Calculated properties

two-layer pseudowollastonite (CaSiO3) in C2/c, electrons
functional: HSE06 + SOC
thermopower at 900 K for a doping level of 1e+18 cm⁻³: -541 μV K⁻¹
thermopower at 900 K for a doping level of 1e+19 cm⁻³: -344 μV K⁻¹
thermopower at 900 K for a doping level of 1e+20 cm⁻³: -161 μV K⁻¹

YAl5 in P6322
functional: DFT-r2SCAN
modulus of rigidity: 42.5 GPa
modulus of elasticity in tension: 109 GPa
Poisson coefficient: 0.28
volumetric mass density: 3.37 g/cm^3
hydrostatic bulk modulus: 83.4 GPa
universal anisotropy index (5G_V/G<sub>R</sub> + K<sub>V</sub>/K<sub>R</sub> − 6): 0.36

wurtzite BeO
functional: DFT-r2SCAN
hole Fröhlich polaron binding energy: 415 meV
large-polaron binding energy for electrons: 211 meV

LaPo in Fm-3m, cubic
functional: rev-vdW-DF2
volume: 36.6 Å³/atom

gadolinium lutetium scandium oxide Gd<sub>4</sub>LuSc<sub>3</sub>O<sub>12</sub> in P-1, triclinic, site: Gd1
functional: an estimate of Ce³⁺'s light (PBEsol ΔSCF and a learned potential's force constants)
estimated Stokes shift for trivalent cerium: 0.38 eV
estimated FWHM of each of the two Ce³⁺ emission bands at 300 K: 266 meV

cesium neptunium chloride Cs<sub>3</sub>NpCl<sub>6</sub> in C2/m, monoclinic
functional: r2SCAN+rVV10
valence-band separation E<sub>v1</sub> − E<sub>v2</sub> within the VBM spin channel: 0.12 eV

scheelite CaWO<sub>4</sub>
functional: DFT-PBEsol
isotropic modulus of rigidity: 32.3 GPa
tensile modulus (isotropic): 85.6 GPa
isotropic Poisson ratio ν: 0.325
elastic modulus C<sub>11</sub>: 144 GPa
elastic modulus C<sub>12</sub>: 67.4 GPa
elastic modulus C<sub>13</sub>: 46.5 GPa
experimental value: shear modulus 37.41 GPa (tetragonal, 293 K, Hill average of measured adiabatic single-crystal elastic constants), Young's modulus 96 GPa, Poisson's ratio 0.31 (tetragonal, 293 K, Hill average of measured adiabatic single-crystal elastic constants), C11 143.9 GPa (300 K, ultrasound velocities), C12 62.6 GPa (tetragonal, single crystal, 298 K), C13 41 GPa (scheelite, single crystal, 298 K)

niobium aluminum tin carbide Nb<sub>4</sub>AlSnC<sub>2</sub> in P-6m2, hexagonal, 119Sn nuclear gamma resonance (NGR) spectrum
functional: DFT-r2SCAN
Sn isomer shift relative to CaSnO<sub>3</sub> or SnO<sub>2</sub>: 1.92 mm/s
Sn Mössbauer ΔE<sub>Q</sub>: 2.13 mm/s
electric field gradient V<sub>zz</sub> at Sn: -25.7 ×10²¹ V/m²
η<sub>Q</sub>(Sn): 0.00

ZnSnSbP in I212121
functional: r2SCAN+rVV10
electron effective mass m*: 0.07 m0

La<sub>2</sub>Si<sub>2</sub>As<sub>2</sub>P<sub>3</sub>H in P2<sub>1</sub>, monoclinic
functional: DFT-r2SCAN
modulus of rigidity: 42 GPa

intermetallic PdIn<sub>2</sub> in I4/mcm, tetragonal, neutral In antisite on the Pd site (In<sub>Pd</sub>), 24-atom supercell, Pd-rich conditions
functional: DFT-r2SCAN
formation energy E<sub>f</sub>: 2.43 eV

silver vanadium tungsten oxide AgVWO<sub>6</sub> in P-31c, trigonal
functional: DFT-r2SCAN
m<sub>n</sub>* parallel to the (001) plane: 1.7 m0
electron effective mass along [001]: 16 m0

intermetallic FePtCu in Imm2, orthorhombic, up-up-down magnetic order
functional: AM05
total magnetic moment per atom: 0.35 Bohr magnetons per atom

amorphous Ga46Sn44Zn10 oxide
functional: r2SCAN+rVV10
remark: a learned potential made the glass
electronic contribution to the dielectric constant: 4.05
static relative permittivity: 14.1

YNi<sub>2</sub>SbO<sub>6</sub> in R3, rhombohedral
functional: r2SCAN+U
vibrational Helmholtz energy A<sub>vib</sub> at 50 K: 66 meV/atom
vibrational Helmholtz energy A<sub>vib</sub> at 100 K: 65 meV/atom
vibrational Helmholtz energy A<sub>vib</sub> at 200 K: 57 meV/atom
vibrational Helmholtz energy A<sub>vib</sub> at 298 K: 42 meV/atom
vibrational Helmholtz energy A<sub>vib</sub> at 600 K: -42 meV/atom
vibrational Helmholtz energy A<sub>vib</sub> at 1000 K: -207 meV/atom

KYP<sub>2</sub>S<sub>6</sub> in P-1, triclinic
functional: DFT-r2SCAN
formation energy: -1.13 eV atom⁻¹

BeAlPTe in R3m, rhombohedral
functional: HSE06+D3
formation energy: -0.55 eV atom⁻¹

strontium copper chromium telluride SrCuCrTe<sub>3</sub> in P2<sub>1</sub>/m, monoclinic
functional: r2SCAN+rVV10
electric field gradient V<sub>zz</sub> at Sr: 2.24 ×10²¹ V/m²
η<sub>Q</sub>(Sr): 0.00
Sr quadrupolar coupling constant C<sub>Q</sub> (absolute value): 16.5 MHz
Sr NQR frequency ν<sub>NQR</sub> (highest line): 2.75 MHz
electric field gradient V<sub>zz</sub> at Cu: 1.60 ×10²¹ V/m²
η<sub>Q</sub>(Cu): 0.71

intermetallic CaCoGa<sub>3</sub> in I4mm, tetragonal
functional: DFT-r2SCAN
intraband plasma frequency: 3.53 eV
root mean square (RMS) electron velocity on the Fermi surface: 3.84 ×10⁵ m/s
product of resistivity and mean free path: 16.5 ×10⁻¹⁶ Ω m²
ħω_p,min: 3.03 eV
ħω_p (max): 3.75 eV
product of resistivity and electron mean free path along the most favourable axis: 14.6 ×10⁻¹⁶ Ω m²

Sn<sub>2</sub>P<sub>2</sub>Se<sub>6</sub> in P2<sub>1</sub>/c, monoclinic
functional: r2SCAN + SOC
remark: The undoped crystal's own electrons and holes change the coefficient by 10 μV/K or more up to 10¹⁸ per cm³ at 900 K, and the second set's often at heavier doping and lower temperature too. Those values hang on the gap, and on giving electrons and holes the same relaxation time. r2SCAN usually makes a gap too narrow. HSE06 gives these bands a gap of 1.67 eV
S<sub>undoped</sub>(900 K) with DOS scattering: -703 μV K⁻¹

La2RhAg in P21/m
functional: DFT-r2SCAN
unscreened Drude ħω_p: 3.41 eV
minimum unscreened ħω_p over polarizations: 2.92 eV
ħω of the lowest plasmon: 11.18 eV
solar absorptivity of the opaque material: 43 %
T<sub>lum</sub> (film thickness 10 nm): 25 %
hyperbolic spectral bandwidth Δ(ħω): 0.00 eV

Bi<sub>2</sub>Ge<sub>2</sub>Te<sub>5</sub> in R3m, rhombohedral
functional: r2SCAN+rVV10 and r2SCAN
vibrational frequency with the highest IR intensity: 78 cm⁻¹
integrated IR intensity (strongest peak): 1958 km/mol
total infrared absorption intensity: 3370 km/mol
highest polar longitudinal optical phonon frequency: 182 cm⁻¹

rubidium tin chloride RbSn<sub>2</sub>Cl<sub>5</sub> in I4/mcm, tetragonal, p-type conduction
functional: HSE06 + SOC
thermopower at 300 K for a doping level of 1e+18 cm⁻³: 667 μV K⁻¹
thermopower at 300 K for a doping level of 1e+19 cm⁻³: 469 μV K⁻¹
thermopower at 300 K for a doping level of 1e+20 cm⁻³: 272 μV K⁻¹
thermopower at 300 K for a doping level of 1e+21 cm⁻³: 83 μV K⁻¹

CdGaSbS in R3m, rhombohedral, p-type conduction
functional: r2SCAN + SOC
remark: The undoped crystal's own electrons and holes change the coefficient by 10 μV/K or more up to 10¹⁸ per cm³ at 600 K and up to 10¹⁹ at 900 K, and the second set's often at heavier doping and lower temperature too. Those values hang on the gap, and on giving electrons and holes the same relaxation time. r2SCAN usually makes a gap too narrow. HSE06 gives these bands a gap of 0.68 eV
thermopower at 600 K for a doping level of 1e+18 cm⁻³: 376 μV K⁻¹
thermopower at 600 K for a doping level of 1e+19 cm⁻³: 252 μV K⁻¹
thermopower at 600 K for a doping level of 1e+20 cm⁻³: 110 μV K⁻¹

calcium mercury fluoride CaHgF<sub>5</sub> in C2/c, monoclinic
functional: DFT-r2SCAN
volume: 17.1 Å³/atom

tantalum gallium silicide TaGa<sub>2</sub>Si in Cmmm, orthorhombic, (110) surface plane
functional: DFT-PBEsol
surface energy γ: 0.64 J/m²

α-quartz SiO<sub>2</sub> in P3<sub>2</sub>21, trigonal, complex formed by a Li interstitial and B substituting for Si (Li<sub>i</sub>–B<sub>Si</sub>)
functional: DFT-r2SCAN
E<sub>b</sub> (B<sub>Si</sub><sup>0</sup> + Li<sub>i</sub><sup>+1</sup> -> (B<sub>Si</sub>–Li<sub>i</sub>)<sup>+1</sup>, positive if bound): 0.42 eV
E<sub>b</sub> (B<sub>Si</sub><sup>-1</sup> + Li<sub>i</sub><sup>+1</sup> -> (B<sub>Si</sub>–Li<sub>i</sub>)<sup>0</sup>, positive if bound): 1.45 eV

tantalum sulfide TaS<sub>2</sub> in P-62c, hexagonal
functional: r2SCAN+rVV10
energy barrier for interlayer sliding: 0.19 meV/Å^2
sliding barrier ΔE<sub>slide</sub> (larger value if there are two inequivalent gaps): 0.19 meV/Å^2

Rb<sub>2</sub>ZrCl<sub>2</sub>Br<sub>4</sub> in C2/m, monoclinic, +1% strain applied along the [010] axis
functional: DFT-r2SCAN
computed band-gap energy: 3.28 eV

lanthanum gallium telluride La<sub>4</sub>GaTe<sub>3</sub> in P2/c, monoclinic
functional: r2SCAN+rVV10
K<sub>0</sub>: 55 GPa

ScPS4 in P-1
functional: r2SCAN+rVV10
K<sub>0</sub>: 24 GPa

3R-MoS<sub>2</sub> in R3m, rhombohedral, -2% strain applied along the [1-100] axis
functional: GFN1-xTB (tight binding)
remark: doubtful: it relaxed to a cell whose proportions differ from the given one's by over 8%
lowest zone-center optical phonon frequency (negative if imaginary): 239.1 cm⁻¹